Calculated properties

Task: estimate the MACE-MPA-0 (machine-learned potential) result for AlB2-type WB2.
Answer: average volume per atom 8.8 Å³/atom
Measurements on it find a volume of 8.03 Å³/atom (diffraction).

Q: What does HSE give for monoclinic CdZn3S2Se2 [Cm]?
A: The average volume per atom is 22.9 Å³/atom.

Task: estimate the AM05 result for rhombohedral TaCu3S3Te [R3m].
Answer: average volume per atom 21.5 Å³/atom

Q: What does r2SCAN+rVV10 give for monoclinic C4H4N6S2 [C2/c]?
A: The average volume per atom is 11.2 Å³/atom.
Experimentally, it has a volume of 11.82 Å³/atom (293 K, diffraction).

Task: estimate the r2SCAN+rVV10 result for monoclinic SnCuSbSe3 [P2_1/m].
Answer: average volume per atom 24.5 Å³/atom

Task: estimate the r²SCAN result for tetragonal U3Si.
Answer: average volume per atom 18.9 Å³/atom
Measurements on U3Si (I4/mcm) find a volume of 19.77 Å³/atom (diffraction).

Task: estimate the r²SCAN result for Zr3SnC2 [P63/mmc].
Answer: average volume per atom 16.4 Å³/atom

Task: estimate the SevenNet-l3i5 (machine-learned potential) result for K2SnHfTeSe3 [Pm].
Answer: average volume per atom 30.8 Å³/atom